DFT results

formula; symmetry; case; experiment; theory; result
ferrosoferric oxide; Cmmm, orthorhombic; -; "Fe3O4 (magnetite, Fd-3m): density = 5.175 g/cm³ (specific gravity); Fe3O4 (rhombic): cohesive energy = 4.9518 eV per atom (0 K)"; r2SCAN; "volumetric mass density 5.20 g/cm3; energy relative to the most stable decomposition products 52 meV atom⁻¹; cohesive energy Ec 5.21 eV atom⁻¹"
spinel ZnSc2Se4; -; compare: mixture; -; RPBE; "GGA-RPBE atomic volume 25.09 A^3/atom; RPBE formation energy -1.354 eV atom⁻¹"
PbCuBr3; Cmcm, orthorhombic; -; -; HSE06; calculated band gap 2.68 eV
Y2AsTe; R-3m, rhombohedral; -; -; r2SCAN; "r2SCAN electron-phonon resistivity at 300 K in the lowest-resistivity direction 21.48 micro-ohm cm; maximum-to-minimum directional resistivity ratio from the r²SCAN functional 1.85; electrical resistivity due to phonon scattering at 77 K, calculated with Ziman's formula and the r2SCAN functional 4.23 micro-ohm cm; phonon-limited (1/ρ)(dρ/dT) at T = 300 K from r2SCAN 0.356 % per K; Drude mean free time of electrons at 300 K from the r2SCAN functional 12.0 fs; r2SCAN plasma frequency 4.00 eV"
hafnium silicon selenide; P4/nmm, tetragonal; -; -; PBEsol; K0 126 GPa
Cs2AgGaF6; Fm-3m; -; -; r2SCAN+rVV10; "shear modulus of elasticity 18 GPa; Young's modulus E 48 GPa"
K2Lu2Pb2F; I4/mmm, tetragonal; -; -; r2SCAN; magnetization M 0.11 μ_B/atom
Sr2TiSnO6; P4/mmm, tetragonal; -; -; PBE; "volumetric mass density 5.556 g/cm3; avg. NN distance rNN 2.147 Å; lattice constant a 4.036 Å; lattice constant c 8.034 Å; mean distance d_avg of the 6 nearest atoms from the Ti site 1.990 Å"
PdH; P3m1; -; -; r2SCAN; enthalpy of formation -0.08 eV atom⁻¹
OsSbS; P21/c, monoclinic; -; -; r2SCAN; four-phonon scattering rate of heat-carrying phonons normalized to their total rate at 300 K (Boltzmann equation, r2SCAN functional) 3 %
Ga2ScN3; I-4m2, tetragonal; lattice fixed to that of Ga2AlN3; -; TASK; direction-averaged hole mass mh (harmonic mean) 0.881 m_0
manganese diazide; P-3m1, trigonal; -; -; PBE; magnetization M 0.00 μ_B/atom
wurtzite boron monophosphide; P63mc, hexagonal; under uniaxial strain of +1% in the [0001] direction; -; RPBE; "strain energy 1.526 meV atom⁻¹; uniaxial tensile stress (negative in compression) 4.191 GPa"
Al3O3N; Pm-3m; -; -; r2SCAN+rVV10; calculated band gap 6.29 eV
V3Co2Si; Fd-3m, cubic; -; -; r2SCAN; "volumetric mass density 6.79 g/cm3; energy relative to the most stable decomposition products 80 meV atom⁻¹; cohesive energy Ec 4.99 eV atom⁻¹; DOS(EF) 0.81 per eV per atom"
Hf6Pt2O; I4/mmm; -; -; r2SCAN; K0 153 GPa
Sr4As2O; -; thin film exposing the (100) face, around 7 Å in thickness, indices relative to the ordered structure's axes, outermost Sr exchanged for Ba; -; PBE+D3; electron work function 2.56 eV
ordered Mg0.5Zn0.5SiO3; C2/c, monoclinic; -; -; r2SCAN; "electron DOS mass 0.40 m_0; smallest principal value of the conduction-band effective mass tensor 0.40 m_0; maximum directional electron effective mass 0.42 m_0; energy separation to the next conduction band at the CBM 3.43 eV; density of states effective mass of holes mdh 5.09 m_0; effective hole mass mh* along the direction of smallest mass 1.60 m_0"
ordered AlP0.2As0.8(11-20) surface; R3m, rhombohedral; film thickness 4.0 Å; -; HSE06; calculated minimum direct band gap 2.868 eV
NaBa2LaSi2O8; P-3m1, trigonal; -; -; HSE06; magnetization M 0.00 μ_B/atom
Na2ZnGeO4; Pc, monoclinic; -; volume = 13.26 Å³/atom (diffraction); r2SCAN; atomic volume 13.2 A^3/atom
dipotassium manganate; C2/m, monoclinic; double counting: following, kelvin: 600; -; PBEsol+DMFT at 600 K, paramagnetic; "calculated energy gap of the paramagnetic state from dynamical mean-field theory 0.0 eV; largest dynamically screened local magnetic moment along a single axis in the paramagnetic phase (DMFT) 0.9 Bohr magnetons; largest equal-time local moment along one axis in DMFT 1.91 Bohr magnetons"
nickel monoxide; P63/mmc, hexagonal; -; NiO (Fm-3m): formation enthalpy = -57.5 kcal/mol (298 K); r2SCAN+U; enthalpy of formation -1.21 eV atom⁻¹
layer of wurtzite-phase GaN 20 micrometres thick containing 4 × 10¹⁵ dopants per cubic centimetre; -; -; -; VASP (mBJ); "breakdown voltage (BV) 3420 V; electric field for an electron ionisation coefficient of 10⁴ cm⁻¹ 4.12 MV/cm; drift velocity of electrons at the breakdown electric field 0.947 10⁷ cm/s"